Simulation summary

delta-CsPbI3 (Pnma) by r²SCANh → formation energy -1.23 eV per atom; vs experimental value: formation enthalpy -538.9 kJ/mol (solution calorimetry in DMSO)
A15 V3Pb (Pm-3n) by RPA@r²SCAN → formation energy 0.12 eV per atom